We ran DFT-PBEsol on ordered BaZn₀.₇₅Hg₀.₂₅As (#1) and found that its lowest Γ-point phonon frequency excluding acoustic modes (imaginary reported as negative) is 45.33 cm-1. We ran HISS on Sc₂YAl₂N₅ (#160) and found that its lowest Γ-point phonon frequency excluding acoustic modes (imaginary reported as negative) is 119.3 cm-1. We ran r2SCAN+rVV10 on galena (PbS) (uniaxial [110] strain of +3%, laterally clamped) and found that its lowest Γ-point phonon frequency excluding acoustic modes (imaginary reported as negative) is -41.00 cm-1. When ordered PbSbO₂Br₀.₅Cl₀.₅ (#38) (-0.8% [001] uniaxial strain) is calculated with DFT-PBEsol, the lowest Γ-point phonon frequency excluding acoustic modes (imaginary reported as negative) is 59.84 cm-1, the ⟨ε∞⟩ is 6.239 and the n_avg (long-wavelength limit, mean over directions) is 2.498. We ran GAM on BaAgBi (#194) and found that its lowest Γ-point phonon frequency excluding acoustic modes (imaginary reported as negative) is 26.05 cm-1. We ran MACE-MPA-0+D3(BJ) (machine-learned potential) on double perovskite Ca₂LaTaO₆ and found that its lowest Γ-point phonon frequency excluding acoustic modes (imaginary reported as negative) is -40.32 cm-1. When CdSnZn2Te4 (I-4) (+1.5% uniaxial strain along [001]) is calculated with DFT-r2SCAN, the lowest Γ-point phonon frequency excluding acoustic modes (imaginary reported as negative) is 28.06 cm-1. We ran DFT-r2SCAN on ordered In₀.₄Al₀.₆P₀.₈Sb₀.₂ (#160) (+2% equibiaxial strain in (112̄0), other strain components zero) and found that its lowest Γ-point phonon frequency excluding acoustic modes (imaginary reported as negative) is 44.50 cm-1. When Ru₂Al₂Ge (#164) (with the lattice vectors of Co₂Al₂Ge) is calculated with MACE-MPA-0 (machine-learned potential), the lowest Γ-point phonon frequency excluding acoustic modes (imaginary reported as negative) is 132.8 cm-1. We ran DFT-PBEsol on ordered Rb₀.₅K₀.₅Se₀.₅S₀.₅ (#156) and found that its lowest Γ-point phonon frequency excluding acoustic modes (imaginary reported as negative) is 79.35 cm-1, its ⟨ε∞⟩ is 3.531 and its n_avg (long-wavelength limit, mean over directions) is 1.879. We ran DFT-PBEsol on orthorhombic ZnAs (-0.8% [010] uniaxial strain) and found that its lowest Γ-point phonon frequency excluding acoustic modes (imaginary reported as negative) is 49.84 cm-1, its κl,avg (300 K) is 2.839 W/(m K) and its direction-averaged lattice contribution to the thermal conductivity at 300 K with every element isotopically pure is 2.851 W/(m K). As measured, unstrained ZnAs (Pbca) has a thermal conductivity of 2 W/(m K) (295 K, total conductivity measured at 2-400 K). We ran DFT-r2SCAN on CsAuF₆ (#166) ((0001)-plane biaxial strain: -1%) and found that its lowest Γ-point phonon frequency excluding acoustic modes (imaginary reported as negative) is -46.38 cm-1. We ran DFT-r2SCAN on ordered Mg₀.₄Cd₀.₆S₀.₄Se₀.₆ (#160) and found that its lowest Γ-point phonon frequency excluding acoustic modes (imaginary reported as negative) is 26.13 cm-1, its ⟨ε∞⟩ is 5.187 and its n_avg (long-wavelength limit, mean over directions) is 2.277. When ordered Ga₀.₈Al₀.₂As₀.₂P₀.₈ (#160) is calculated with DFT-PBEsol, the lowest Γ-point phonon frequency excluding acoustic modes (imaginary reported as negative) is 49.80 cm-1, the κl,avg (300 K) is 32.90 W/(m K), the in-plane (⊥ c) lattice thermal conductivity at 300 K is 38.56 W/(m K) and the direction-averaged lattice contribution to the thermal conductivity at 300 K with every element isotopically pure is 33.78 W/(m K). When Cu2ZnSnS4 (P-42m) (-3.6% biaxial strain in the (001) plane, other dimensions held) is calculated with PET-OMAD-S (machine-learned potential), the lowest Γ-point phonon frequency excluding acoustic modes (imaginary reported as negative) is 47.46 cm-1. We ran DFT-PBEsol on RbAgAlF₆ (#5) (with the lattice vectors of RbAgGaF₆) and found that its lowest Γ-point phonon frequency excluding acoustic modes (imaginary reported as negative) is 40.71 cm-1. When hexagonal Gd₂O₃ is calculated with rigid-ion Morse (force field), the lowest Γ-point phonon frequency excluding acoustic modes (imaginary reported as negative) is 89.08 cm-1. When Ca2AuAg (P4/mmm) is calculated with DFT (LDA), the lowest Γ-point phonon frequency excluding acoustic modes (imaginary reported as negative) is 30.21 cm-1. We ran DFT-r2SCAN on Li₂HgBr₄ (#121) (at 0.5 GPa) and found that its lowest Γ-point phonon frequency excluding acoustic modes (imaginary reported as negative) is 44.02 cm-1, its ⟨ε∞⟩ is 3.396, its n_avg (long-wavelength limit, mean over directions) is 1.843 and its birefringence Δn (ne − no) is 0.004. When hcp Hf (#194) ((101̄0)-plane biaxial strain: -0.5%) is calculated with PET-MAD-S 1.6 (machine-learned potential), the lowest Γ-point phonon frequency excluding acoustic modes (imaginary reported as negative) is 79.55 cm-1. When In₃Ga₃AlAs₇ (#160) (with the lattice vectors of In₃Ga₃AlSb₇) is calculated with DFT-PBEsol, the lowest Γ-point phonon frequency excluding acoustic modes (imaginary reported as negative) is 27.12 cm-1. When SrScAu₂Ga₂ (#164) is calculated with DFT-HSE06, the lowest Γ-point phonon frequency excluding acoustic modes (imaginary reported as negative) is 62.32 cm-1. We ran DFT-r2SCAN on Hg4STe3 (R3m) (on the lattice of Cd4STe3) and found that its lowest Γ-point phonon frequency excluding acoustic modes (imaginary reported as negative) is 13.62 cm-1. We ran DFT-PBEsol on double perovskite Ba₂ScNbO₆ (#225) and found that its lowest Γ-point phonon frequency excluding acoustic modes (imaginary reported as negative) is 81.76 cm-1, its ⟨ε∞⟩ is 5.245, its n_avg (long-wavelength limit, mean over directions) is 2.290 and its birefringence Δn (ne − no) is 0.000.